{"formula": "Ca4Mn2O7", "sg": "Cmce", "xc": "r2SCAN+U and HSE06", "static relative permittivity": 15.9}
{"formula": "Mn2CrAl", "sg": "Fm-3m", "xc": "r2SCAN", "reflection dip wavelength λ_dip [nm]": 560, "R at the reflectance dip [%]": 35}
{"formula": "elpasolite Cs2NaLuBr6", "sg": "Fm-3m", "xc": "RS-DDH", "computed direct gap Eg,dir [eV]": 6.747}
{"formula": "GdF3", "sg": "P63/m", "xc": "PBEsol", "net spin moment [μB/atom]": 1.75, "expt.": "GdF3 (Pnma): saturation moment per atom 1.75 μB (powder, 2 K, VSM magnetometry)"}
{"formula": "BiAlTeO6", "sg": "P312", "xc": "the RPA on formation and cohesion (on r2SCAN's orbitals)", "formation energy in the random phase approximation [eV atom⁻¹]": -1.88, "cohesive energy E_coh from ACFDT-RPA [eV atom⁻¹]": 4.40}
{"formula": "LiAc2WO6", "sg": "P21/c", "xc": "r2SCAN+U shifted to the HSE06 gap", "computed absorption threshold measured from the band-gap energy [eV]": 0.11, "direct absorption edge (α = 10 μm⁻¹) [eV]": 4.28, "optical absorption coefficient for vertical transitions at a wavelength of 589 nm [per μm]": 0.90, "ideal solar cell efficiency for a 0.5 μm thick absorber with direct absorption only [%]": 16.9}
{"formula": "Ag2CuZnCl6", "sg": "P1", "xc": "HSE06", "magnitude of the largest Cu magnetic moment within atomic spheres [μ_B]": 0.64}
{"formula": "Gd3GaO", "sg": "Pm-3m", "xc": "r2SCAN", "elastic shear modulus [GPa]": 48.6, "Young's modulus (Y) [GPa]": 122, "Poisson coefficient": 0.26, "calculated density [g/cc]": 8.61, "bulk modulus [GPa]": 85.6, "universal anisotropy index A^U": 0.13}